Computed values

[r²SCAN] monoclinic GaCo₄La₄ (C2/m, no. 12): N(E_F) = 0.72 per eV per atom
[r2SCAN+rVV10] Te(101̄0)/La₂O₂Se(0001) interface: ideal work of separation (W_sep) = 0.384 J m⁻², shortest interatomic distance across the interface = 2.51 Å, interfacial dipole = 0.356 eV
[WC] orthorhombic U₂KTe₆ (Immm, no. 71): density of electronic states g(E) within roughly 0.2 eV on either side of the Fermi level = 1.607 states/eV per atom, spin polarization ratio near the Fermi energy = 92.04 %, maximum site-projected spin moment = 1.933 μB
[r2SCAN shifted to the HSE06 gap] hexagonal Np₃CsO₉ (P6/mmm, no. 191): calculated onset energy in excess of the band gap E_g = 0.02 eV, photon energy hν at the 10 per micron onset of direct absorption = 2.84 eV, optical absorption coefficient for vertical transitions at a wavelength of 589 nm = 0.00 per μm, maximum theoretical PV efficiency for a 0.5-micrometer-thick absorber (direct absorption only) = 12.2 %
[a dielectric-dependent hybrid + spin-orbit coupling] junction between La₀.₅Bi₀.₅Sc₀.₅In₀.₅O₃ and KNbO₃, (001) orientation, at the in-plane lattice constant of PbHf₀.₇₅Sn₀.₂₅O₃ (remark: this method failed a lab check: barrier for electrons): conduction-band offset (KNbO₃ minus La₀.₅Bi₀.₅Sc₀.₅In₀.₅O₃) = -1.707 eV
[r²SCAN] trigonal MgPb₂Ba₃O₆ (P3̄m1, no. 164): distance to the convex hull = 57 meV per atom, atomisation energy per atom = 4.84 eV per atom, volumetric mass density = 7.19 g/cm³, energy of formation including the spin-orbit interaction = -2.271 eV per atom
[HSE06 + spin-orbit coupling] orthorhombic Mo₂Sr₃N₆ (Imm2, no. 44), hole transport: thermoelectric power at 600 K and a carrier density of 1e+18 cm⁻³ = 718 μV K⁻¹, thermoelectric power at 600 K and a carrier density of 1e+19 cm⁻³ = 519 μV K⁻¹, thermoelectric power at 600 K and a carrier density of 1e+20 cm⁻³ = 322 μV K⁻¹, thermoelectric power at 600 K and a carrier density of 1e+21 cm⁻³ = 132 μV K⁻¹
[r2SCAN+rVV10] monoclinic TaGaPtTe₅ (C2/m, no. 12): volumetric mass density = 7.73 g/cm³, energy relative to the most stable decomposition products = 26 meV per atom, atomisation energy per atom = 4.15 eV per atom
[rev-vdW-DF2] cubic strontium fluoride (Fm3̄m, no. 225): K_0 = 71 GPa; vs measured: bulk modulus = 70 GPa (cubic, 293 K, polycrystal average from single-crystal data)
[r²SCAN] monoclinic Be₂PH (Pm, no. 6): modulus of rigidity (G) = 59.9 GPa, tensile modulus = 143 GPa, Poisson ratio = 0.19, volumetric mass density = 1.88 g/cm³, bulk modulus (K) = 73.9 GPa, universal anisotropy = 0.62
[r2SCAN+rVV10] monoclinic C₆H₁₂N₂O₄ (P2₁, no. 4): volume = 8.1 A^3/atom; vs measured: volume = 8.45 Å³/atom (153 K, diffraction)
[r2SCAN+rVV10] Au(111)/Pd₄S(100) interface: ideal work of separation (W_sep) = 2.95 J m⁻², shortest interatomic distance across the interface = 2.72 Å, junction contact potential = 0.429 eV
[r2SCAN+rVV10] tetragonal In₂Ba₄Te₂S₅ (P4/mbm, no. 127): vibrational free energy at 50 K = 24 meV per atom, vibrational free energy at 100 K = 18 meV per atom, vibrational free energy at 200 K = -7 meV per atom, vibrational free energy at 298 K = -43 meV per atom, vibrational free energy at 600 K = -198 meV per atom, vibrational free energy at 1000 K = -463 meV per atom
[r²SCAN] orthorhombic ReThB₄ (Cmmm, no. 65): stiffness matrix element C44 = 218 GPa, stiffness matrix element C55 = 181 GPa, stiffness matrix element C66 = 217 GPa
[r2SCAN+rVV10] monoclinic VMo₂S₆ (C2/m, no. 12): magnetic moment per atom = 0.07 μ_B/atom
[SCAN] orthorhombic Al₄Ga₃InLa₂ (Amm2, no. 38), +1.6% strain applied along the [001] axis: calculated E_gap = 0.00 eV